Simulation summary

rhombohedral Pb$_{5}$Se$_{3}$Te$_{2}$ (R3m, No. 160) by HSE -> average volume per atom 41 Å³ per atom
trigonal Ce$_{2}$BaSe$_{3}$ (P-3m1, No. 164) by r²SCAN+rVV10 -> average volume per atom 30 Å³ per atom
trigonal Ga$_{6}$Se$_{5}$S (P3m1, No. 156) by r²SCAN+D3(BJ) -> average volume per atom 24 Å³ per atom
rhombohedral Ti$_{2}$WZr$_{2}$C$_{5}$ (R-3m, No. 166), at 4 GPa by GGA-PBEsol -> average volume per atom 11 Å³ per atom
tetragonal BiLa$_{2}$Te (I4$_{1}$/amd, No. 141) by r²SCAN -> average volume per atom 36 Å³ per atom
tetragonal Rh$_{9}$Ni$_{2}$Co (P4/mmm, No. 123) by r²SCAN -> average volume per atom 13 Å³ per atom
TiSnO3 (R-3) by HSE -> average volume per atom 17 Å³ per atom
hexagonal GaPdSc (P6$_{3}$/mmc, No. 194) by r²SCAN -> average volume per atom 17 Å³ per atom
trigonal PuKCsF$_{6}$ (P-31c, No. 163) by r²SCAN+U -> average volume per atom 24 Å³ per atom
V4SnC2Se (P-6m2) by PET-MAD-S 1.6 (machine-learned potential) -> average volume per atom 13 Å³ per atom
Al2NP (P3m1) by GGA-PBEsol -> average volume per atom 15 Å³ per atom
orthorhombic Pb$_{2}$Ge$_{3}$SeTe$_{4}$ (Imm2, No. 44) by HISS -> average volume per atom 30 Å³ per atom
Sr2Co2O5 (Ima2) by r²SCAN+U -> average volume per atom 13 Å³ per atom; vs experiment: volume = 13.36 Å³/atom (diffraction)
trigonal IrRhCaP$_{2}$ (P3$_{2}$21, No. 154) by r²SCAN -> average volume per atom 18 Å³ per atom
hexagonal CuYBaO$_{3}$ (P6$_{3}$/mmc, No. 194) by r²SCAN -> average volume per atom 17 Å³ per atom
tetragonal Sc$_{2}$Sr$_{3}$O$_{5}$S (P4/mmm, No. 123), +0.75% biaxial strain in the (001) plane by AM05 -> average volume per atom 16 Å³ per atom
orthorhombic Al$_{2}$Pt$_{3}$Pd$_{3}$ (Pmmm, No. 47) by r²SCAN -> average volume per atom 15 Å³ per atom
τ-AlMn (P4/mmm, No. 123), -0.5% uniaxial strain along [100] by r²SCAN+rVV10 -> average volume per atom 13 Å³ per atom
β-NiC$_{2}$O$_{4}$ by PET-OMat-S (machine-learned potential) -> average volume per atom 10 Å³ per atom
orthorhombic SnPdSb$_{2}$ (Cmmm, No. 65) by mBEEF -> average volume per atom 24 Å³ per atom
orthorhombic BiSbS$_{3}$ (Pnma, No. 62) by HSE06+D3 -> average volume per atom 23 Å³ per atom
TlCrO4Br (C2/m) by r²SCAN -> average volume per atom 19 Å³ per atom
C14H24Si2 (C2/m) by PET-MAD-S 1.6+D3(BJ) (machine-learned potential) -> average volume per atom 10 Å³ per atom; vs experiment: volume = 10.27 Å³/atom (173 K, diffraction)
tetragonal TiAg$_{2}$BeSe$_{4}$ (I-42m, No. 121) by r²SCAN+D3(BJ) -> average volume per atom 23 Å³ per atom